DFT results

| Crystal | Space group | System | Method | Remark | Result | observed |
|---|---|---|---|---|---|---|
| AuCu3-type YIn3 | Pm-3m | +0.5% biaxial strain in the (001) plane | PBE+SOC | - | electronic density of states near the Fermi level (within about 0.2 eV) 0.450 states/eV per atom; Fermi-surface average of v_F 6.987 10⁵ m/s | - |
| BaCd₂Sb₂ | P3̄m1, no. 164 | - | r2SCAN+rVV10 | - | magnetization M 0.0 μ_B/atom | - |
| Na₃Tl₄Bi₃ | Cmmm, no. 65 | - | r2SCAN | - | density 8.49 g/cm^3; ΔE vs. competing phases 18 meV per atom; E_coh 2.06 eV atom⁻¹; N(E_F) 0.32 per eV per atom | - |
| BaLaTl₂ | Fm3̄m, no. 225 | - | PBE | - | formation energy from the elements -0.3 eV atom⁻¹ | - |
| ZrMoP | P6̄2m, no. 189 | ISPIN = 1 | r2SCAN | - | average volume per atom 16 Å³ per atom | - |
| HfNiSi | F4̄3m, no. 216 | under 4 GPa | PBEsol | - | lowest zone-center optical phonon frequency (negative if imaginary) 254.8 cm-1; mean κ_lat (T = 300 K) 37.41 W m-1 K-1; average lattice thermal conductivity of the isotopically pure crystal at 300 K 38.04 W m-1 K-1 | - |
| FePtNi₂ | Pmm2, no. 25 | - | EAM (force field) | - | B_0 181 GPa | - |
| cubic perovskite strontium stannate | - | - | PET-OMAD-S (machine-learned potential) | - | average volume per atom 13 Å³ per atom | SrSnO3 (Pnma): volume 13.13 Å³/atom (diffraction) |
| Ta₅WTe₄ | C2/m, no. 12 | ISPIN = 1 | r2SCAN+rVV10 | - | theoretical bandgap energy 0.0 eV | - |
| SiC | R-3 | - | PBE | - | density 2.78 g/cm^3; ΔE vs. competing phases 281 meV per atom; E_coh 6.13 eV atom⁻¹ | SiC (phase not stated): density 3.217 g/cm³ (298 K), cohesive energy 1230 kJ/mol, or 6.374 eV per atom (enthalpy of atomization) |
| Ba₂Nb₃As₃ | P6̄m2, no. 187 | - | the learned potential PET-MAD, at its own relaxed structure and not DFT's | - | equilibrium volume predicted by a machine-learned interatomic potential 25.68 Å³ per atom; formation energy ΔE_f with structures relaxed and evaluated by a machine-learned interatomic potential -0.853 eV atom⁻¹; ΔE_MLIP vs. competing phases (all phases MLIP-relaxed) 105 meV per atom | - |
| AlCu₃ | Pmmm, no. 47 | in the unit cell of NiCu₃ | PBEsol | - | electronic density of states near the Fermi level (within about 0.2 eV) 0.282 states/eV per atom; directionally averaged bare plasma frequency 8.790 eV; direction-averaged resistivity scaling figure of merit (ρ_0λ) 7.043 10⁻¹⁶ Ω m² | - |
| LiSbS2 | Cc | - | r2SCAN+rVV10 | - | density 3.79 g/cm^3; ΔE vs. competing phases 29 meV per atom; E_coh 3.41 eV atom⁻¹ | - |
| Cs2CoF5 | P4/mmm | - | r2SCAN+U | - | average volume per atom 21 Å³ per atom | - |
| AgCuAl | F-43m | - | EAM (force field) | without LO-TO splitting | highest Γ-point phonon frequency 228 cm-1 | - |
| K₆HCl₃ | P3m1, no. 156 | - | r2SCAN | - | lowest plasma energy E_p over electric-field directions 0.00 eV; flat-surface absorptance averaged over the solar spectrum 55 %; negative of the ratio of the real to the imaginary part of the permittivity at 633 nm 8.14; 633 nm reflectivity 37 %; difference in reflectivity between polarization directions at a wavelength of 633 nm 93 points | - |
| NaH | F-43m | - | r2SCAN | - | B_0 18 GPa | NaH (Fm-3m): bulk modulus 19.4 GPa (powder, high-pressure X-ray diffraction) |
| Hf₂IrGe | Cmc2₁, no. 36 | - | r2SCAN | - | theoretical bandgap energy 0.0 eV | - |
| BeF₂ (beryllium fluoride) | I4̄3m, no. 217 | - | r2SCAN | - | r2SCAN high-frequency relative permittivity 1.54 | - |
| SnMoSe₄ | P2/m, no. 10 | - | MACE-MPA-0 (machine-learned potential) | doubtful: it includes the strain energy of another functional's geometry | formation energy from the elements -0.3 eV atom⁻¹ | - |
| Cs6AgPb8 | R-3 | - | r2SCAN+rVV10 | - | degree of current spin polarization (negative when minority-spin dominated) 0.0 %; v_F (rms) 2.28 10⁵ m/s; smallest unscreened plasma frequency for any polarisation direction 0.35 eV; electron mean free path–resistivity product λρ_0 59.6 10⁻¹⁶ Ω m²; best-axis ρλ product 21.2 10⁻¹⁶ Ω m²; highest ρλ among the transport axes 648.1 10⁻¹⁶ Ω m² | - |
| Hg₄TeS₃ | P4̄3m, no. 215 | - | PBEsol | - | density 7.699 g/cm^3; mean nearest-neighbour (NN) spacing 2.599 Å; length of lattice vector a 6.049 Å; average distance between Te and its 4 nearest neighbours 2.760 Å; average distance between S and its 4 nearest neighbours 2.576 Å | - |
| K₂CrS₂ | Ibam, no. 72 | - | r2SCAN+rVV10 | - | ΔE vs. competing phases 49 meV per atom | - |
| delta-hafnium nitride | - | - | PBEsol | - | average volume per atom 11 Å³ per atom | volume 11.53 Å³/atom (diffraction) |